First-principles data

| Formula | Symmetry | System | Theory | Remark | Result | experimental value |
|---|---|---|---|---|---|---|
| Pt | Fm-3m | - | DFT-PBEsol | - | electron-phonon coupling strength λ 0.547; electronic MFP λ_e (T = 300 K) 5.815 nm | electron–phonon coupling constant 0.6 (empirical, from tunnelling, Tc and specific heat) |
| Sb2Te3 | R-3m | free-standing 2D crystal, 2-layer | PBE+D3(BJ) | - | cleavage energy 0.50 J/m^2 | - |
| RbLiO | P4/nmm | - | DFT-PBEsol | - | elastic constant C44 5.82 GPa; ν_VRH 0.127 | - |
| Be3HgS2Se2 | Pmm2 | +2% biaxial (010) strain at constant perpendicular cell length | PBEsol+D3(BJ) | - | effective mass of electrons 0.21 m0 | - |
| ilmenite NaSbO3 | R-3 | - | r²SCAN+rVV10 | - | min. optical phonon freq. (Γ point) 158 1/cm; maximum phonon frequency ω_max at Γ (with NAC) 699 1/cm | - |
| zincblende ZnSe | - | +1.5% biaxial (001) strain at constant perpendicular cell length | AM05 | - | hole effective mass m_h* harmonically averaged over directions 0.225 m0; energy difference ΔE with respect to the unstrained lattice 3.953 meV atom⁻¹; direction-averaged in-plane stress σ_ip (positive for tension) 1.755 GPa | unstrained ZnSe (zincblende, F-43m): hole mass 0.6 m_e (300 K) |
| TlGaTi2S6 | Pmm2 | +1.6% biaxial strain in the (001) plane | DFT-PBEsol | doubtful | volume 22.7 A^3/atom | - |
| AgTi2 | I4/mmm | - | DFT-PBEsol | - | bulk modulus 125 GPa | - |
| CuYSe2 | P3m1 | - | DFT (r2SCAN) | - | theoretical electronic band gap 1.36 eV | - |
| GaNiPt2 | I4/mmm | - | DFT (r2SCAN) | - | largest site-resolved magnetic moment 0.87 Bohr magnetons; net magnetization 0.00 T; spin polarization ratio at the Fermi energy (absolute value) 0.0 %; energy by which FM order is favored over the best competing order -25 meV per magnetic atom | - |
| RhCa2H6 | Fm-3m | - | DFT (r2SCAN) | - | r2SCAN electron-phonon resistivity at 300 K in the lowest-resistivity direction 16.23 μΩ cm; resistivity anisotropy ρ_max/ρ_min (r2SCAN) 1; phonon-limited resistivity at 77 K from the Ziman formula (r2SCAN) 1.39 μΩ cm; temperature coefficient of resistivity (TCR) due to electron-phonon scattering at 300 K 0.56 % per K; electron transport lifetime τ_tr at 300 K (Drude model, r2SCAN) 34.1 fs; ħω_p (r²SCAN) 2.97 eV | - |
| cubic ZnTe | - | - | WC | - | theoretical electronic band gap 1.24 eV | band gap 2.26 eV |
| Mg2LiSi | Cmcm | - | DFT-PBE | - | theoretical electronic band gap 0.00 eV | - |
| WV2C2 | Pbcn | - | a learned potential, on a structure that the potential relaxed and DFT didn't | - | equilibrium volume V_0 from ML force field relaxation only (no DFT relaxation) 10.63 A^3/atom; MLIP formation energy (MLIP-relaxed structure, no DFT relaxation) -0.394 eV atom⁻¹; MLIP energy above competing phases (MLIP-relaxed structure, no DFT relaxation) 56 meV atom⁻¹ | - |
| PtNa2O2 | Immm | +2.4% biaxial (001) strain at constant perpendicular cell length | DFT-PBE | - | theoretical E_g^dir 1.632 eV | - |
| MoP | P-6m2 | - | DFT-PBE | - | DOS within ~0.2 eV of E_F 0.384 states/eV per atom; average v_F 6.271 10⁵ m/s | - |
| IrLaSi3 | I4mm | (001) in-plane biaxial strain of +1% | DFT-PBE | - | theoretical electronic band gap 0.00 eV | unstrained IrLaSi3 (I4mm): band gap 0 eV (a metal, no gap) |
| Mg2SrSb2 | P-3m1 | - | rev-vdW-DF2 | - | volume 31.0 A^3/atom | volume 29.96 Å³/atom (diffraction) |
| ordered Ga0.5Sc0.5N | P3m1 | - | DFT-PBEsol | - | lowest optical-branch frequency at the BZ center (negative for an imaginary mode) 145.8 1/cm; direction-averaged lattice contribution to the thermal conductivity at 300 K 48.90 W/(m·K); κ_L perpendicular to c at 300 K 54.09 W/(m·K); lattice thermal conductivity in the c direction at 300 K 38.50 W/(m·K); average κ_L at 300 K (isotopically pure) 50.41 W/(m·K) | - |
| InSb3Se2Te4 | Pm | free-standing 2D crystal, 2-layer | PET-OMat-S+D3(BJ) (machine-learned potential) | - | cleavage energy 0.44 J/m^2 | - |
| Ti2ZrO3 | P-62m | - | DFT (r2SCAN) | - | crystal density 5.92 g/cm³; cohesive energy 6.72 eV atom⁻¹; electronic density of states at the Fermi level N(E_F) 0.071 per eV per atom | - |
| HfCsIO6 | P4122 | - | r²SCAN+rVV10 | - | volume 15.8 A^3/atom | - |
| B1 MgO | - | -3.6% biaxial (111) strain at constant perpendicular cell length | SevenNet-0+D3(BJ) (machine-learned potential) | - | energy difference ΔE with respect to the unstrained lattice 33.52 meV atom⁻¹; direction-averaged in-plane stress σ_ip (positive for tension) -18.37 GPa | - |
| ZnCd2SSe2 | I-4m2 | - | DFT-PBE | - | elastic constant C13 43.68 GPa; elastic constant C33 68.19 GPa; elastic constant C44 26.81 GPa; ν_VRH 0.333; longitudinal sound speed in the polycrystalline material 3.901 km/s; v_t (polycrystal) 1.951 km/s | - |